hexagonal GaN by revPBE+D3 → formation energy per atom -0.52 eV/atom; vs measured: formation enthalpy = -130 kJ/mol (a quantity whose measured values have been debated)
CsInSe [Cmcm] by PBEsol → Hill-averaged shear modulus GH 8.32 GPa, Young's modulus (Voigt–Reuss–Hill average) 22.13 GPa, polycrystalline Poisson's ratio ν (Hill average) 0.329, polycrystalline longitudinal sound velocity 2.527 km s⁻¹, transverse acoustic velocity vT in polycrystalline form 1.276 km s⁻¹, elastic Debye temperature θD 129.7 K